Simulation summary

Sc5Si3 in P6_3/mcm, #193 by DFT (PBE) -> a-axis lattice constant 7.896 Å, lattice parameter c 5.829 Å; vs lab value: a = 7.861, c = 5.812 Å (Mn5Si3 type)
AlNbNi2 in Fm-3m, #225 by r2SCAN-L -> a-axis lattice constant 5.967 Å; vs lab value: a = 5.976 Å (experimental value quoted from da Rocha et al.)
Au, substitutional Ca impurity (Ca_Au), 1.85% Ca by DFT (PBEsol) -> a-axis lattice constant 4.092 Å, mean distance between the dopant and its 12 nearest neighbours 2.929 Å, relative variation of the volume per atom 0.732 %
witherite (BaCO3) in Pnma, #62 by optB88-vdW -> a-axis lattice constant 6.344 Å, b lattice parameter 5.350 Å, lattice parameter c 8.932 Å; vs lab value: a = 6.434, b = 5.315, c = 8.904 Å (diffraction, on the paper's own axes)
chalcostibite CuSbS2 in Pnma, #62 by DFT (r2SCAN) -> a-axis lattice constant 6.084 Å, b lattice parameter 3.794 Å, lattice parameter c 14.554 Å; vs lab value: a = 6.021, b = 3.802, c = 14.501 Å (orthorhombic chalcostibite, powder XRD, on the paper's own axes)
SbAlPAs in Cm, #8 by DFT (r2SCAN) -> a-axis lattice constant 15.07 Å, b lattice parameter 3.964 Å, lattice parameter c 6.651 Å, mass density 4.346 g/cc, mean nearest-neighbor separation 2.465 Å, β angle of the conventional unit cell 101.6 degrees
Hf2N2Se in Immm, #71 by hybrid DFT (HSE06) -> a-axis lattice constant 3.576 Å, b lattice parameter 4.113 Å, lattice parameter c 11.91 Å
Ga6As5Sb in P3m1, #156 by DFT (r2SCAN) -> a-axis lattice constant 4.049 Å, lattice parameter c 20.06 Å, mass density 5.331 g/cc, mean nearest-neighbor separation 2.473 Å
TiLa2CaO6 in R3, #146 by DFT (PBEsol) -> a-axis lattice constant 5.783 Å, lattice parameter c 13.94 Å, mass density 5.699 g/cc, mean nearest-neighbor separation 2.071 Å
Sr2CdGe2OS6 in P-421m by BLYP -> a-axis lattice constant 9.919 Å, lattice parameter c 6.406 Å; vs lab value: a = 9.573 Å (tetragonal)
Al3Sr3Ge2SbO14 in P321, #150, Na substituting for Sr (Na_Sr), 1 in 6 by DFT (r2SCAN) -> a-axis lattice constant 8.319 Å, lattice parameter c 5.034 Å, mean distance between the dopant and its 8 nearest neighbours 2.724 Å, relative variation of the volume per atom -0.131 %
Y3C in R-3m, #166 by DFT (PBEsol) -> a-axis lattice constant 3.542 Å, lattice parameter c 27.13 Å, mass density 4.710 g/cc, mean nearest-neighbor separation 2.721 Å
Nb5Ti5Si6 in Cm, #8 by DFT (r2SCAN) -> a-axis lattice constant 7.396 Å, b lattice parameter 13.19 Å, lattice parameter c 5.100 Å
ZnCoIrZr in F-43m, #216 by DFT (r2SCAN) (remark: doubtful: a missing or small moment may come from starting with too little spin, or none) -> a-axis lattice constant 6.173 Å
anticotunnite Mg2Ge, -0.8% biaxial strain in the (001) plane by DFT (r2SCAN) -> a-axis lattice constant 6.989 Å, b lattice parameter 4.172 Å, lattice parameter c 8.059 Å, mass density 3.427 g/cc, mean nearest-neighbor separation 2.698 Å, shortest bond length from Ge to its first coordination sphere 2.644 Å; vs lab value: unstrained Mg2Ge (antifluorite, Fm-3m): density 3.08 g/cm³
W7Nb in P4/mmm, #123, Cr substituting for Nb (Cr_Nb), 1 in 4 by DFT (r2SCAN) -> a-axis lattice constant 4.485 Å, lattice parameter c 6.342 Å, mean distance between the dopant and its 8 nearest neighbours 2.712 Å, relative variation of the volume per atom -1.068 %